DFT results

monoclinic Mo2P2O7 (space group C2/m, No. 12) / r²SCAN+U / total magnetic moment per atom 0.00 Bohr magnetons per atom
orthorhombic Ba3AlSb3 (space group Cmce, No. 64) / r2SCAN / volume 39.2 A^3/atom
orthorhombic KSeCN (space group Pbcm, No. 57) / r²SCAN, of the electrons alone, at long wavelengths / birefringence δ 0.240 / n 1.742
cubic CdS (space group F-43m, No. 216), +2.4% equibiaxial strain in (001) / GLLB-SC / mh* (harmonic average over directions) 0.411 m0 [observed: unstrained CdS (wurtzite, P63mc): hole mass = 0.8 m_e]
tetragonal NbMoTe (space group P4/nmm, No. 129) / vdW-DF-cx / volume 20.2 A^3/atom
CsEr2Cl7 (space group C2) / vdW-DF3-opt2 / ρ 4.05 g/cm3 / formation energy with respect to competing phases 49 meV per atom
monoclinic TbThW2C3 (space group Cm, No. 8) / PET-OMat, quasi-harmonic to first order, on a structure that the potential relaxed and DFT didn't / αL (directional avg., 300 K, ML potential) 5.7 ppm/°C / average coefficient of linear thermal expansion between 300 and 1000 K from a machine-learned interatomic potential 6.6 ppm/°C / MLIP-predicted mode-averaged Gruneisen parameter at room temperature 1.28 / thermal pressure coefficient at room temperature from a machine-learning potential 2.76 MPa/K
tetragonal Tl3HgBr5 (space group I4/mcm, No. 140) / HSE06 / theoretical band gap Eg 2.55 eV
MoO3 (space group P4/nmm) / r²SCAN+D4 / ρ 4.24 g/cm3 [observed: MoO3 (Pnma): density = 4.69 g/cm³ (298 K)]
CsCl-type CsI (space group Pm-3m, No. 221) / r2SCAN / volume 49.1 A^3/atom [observed: volume = 47.62 Å³/atom (diffraction)]
tetragonal MnFeTe2 (space group P-4m2, No. 115), nanosheet, 2-layer slab / LDA / cleaving energy 0.36 J m-2
trigonal TiRuCN (space group P3m1, No. 156), at the lattice parameters of TiNbCN / AM05 / density of electronic states g(E) within roughly 0.2 eV on either side of the Fermi level 0.472 states/eV per atom / Fermi-surface average of vF 3.279 10⁵ m/s